Simulation summary

r2SCAN+DMFT at 600 K with a fixed double counting gives MnCo6Al5 (Cmmm) a relative change in resistivity for a tenfold reduction in the assumed scattering rate of 42 % and a paramagnetic DMFT electronic thermal conductivity at 600 K of 10.3 W/m-K. r2SCAN+U predicts that calcite-type VBO3 has a V magnetic moment of 1.61 μB. r2SCAN meta-GGA gives Sr2RhO3 (Immm) a modulus of rigidity of 66 GPa and a Young's modulus E of 166 GPa. r2SCAN meta-GGA predicts that Hg2GeO4 (Fddd) has a ρ_calc of 8.602 g/cm^3, a mean nearest-neighbor separation of 1.846 angstrom, a lattice parameter along the a axis of 6.687 angstrom, a cell length b of 10.81 angstrom, a c-axis length of 11.49 angstrom and a Hg-site bond length averaged over the 6 nearest neighbours of 2.497 angstrom. When it is measured, a = 6.603, b = 10.596, c = 11.485 Å (on the paper's own axes). HSE06 hybrid DFT predicts that Cu_i^{0} in breathing pyrochlore CuGaCr4S8 (supercell size: 28 atoms) (remark: not the ground state; doubtful: the moment doesn't fit the electron count, so bands are partly filled on this k-mesh) has a computed largest gap near E_F of 0.604 eV, a computed energy gap between occupied and unoccupied states of 0.000 eV, a total spin moment m_s of the cell of 24.25 μB and a maximum local spin moment of 3.174 μB. r2SCAN, of the electrons alone, at long wavelengths gives Ti3GeO8 (Amm2) a refractive index anisotropy (Δn) of 0.222 and a real part of the refractive index of 2.463. r2SCAN meta-GGA predicts that AgIn2Ga2 (P4/mbm) has a reflectivity at 450 nm of 84 %, a reflectivity at 550 nm of 84 %, a reflectivity at 633 nm of 84 % and a reflectivity at 650 nm of 84 %. DFT (PBEsol) gives LaLuCu2O5 (Cm) a computed VBM–CBM gap of 0.00 eV.